Formula  Symmetry  Method  Calculated energy gap [eV]  observed
orthorhombic Cs3BO3  Pbam, no. 55  HSE  4.03  -
hexagonal CaAgAs  P6_3mc, no. 186  HSE  0.76  -
orthorhombic SiSeBr2  Pna2_1, no. 33  HSE  4.63  -
rhombohedral NiCo2RhO6  R3, no. 146  HSE  0.30  -
orthorhombic Ca3RuCu2  Cmcm, no. 63  r²SCAN  0.00  -
monoclinic Cs3SiSe3  C2/m, no. 12  HSE  3.16  -
orthorhombic Y2In3  Cmce, no. 64  r²SCAN  0.00  -
cubic GaP  -  GW (G0W0@r2SCAN)  2.27  band gap 2.25 eV (zincblende, 300 K)
monoclinic RbSb2F7  P2_1/c, no. 14  HSE  5.67  -
layered perovskite Li2SrTa2O7  I4/mmm, no. 139  r²SCAN  2.71  band gap 3.9 eV (powder, diffuse reflectance)
RbKTl2Pb2  P4mm  r²SCAN  0.00  -
Ca2MnIrO6  P21/m  r2SCAN+U  0.13  -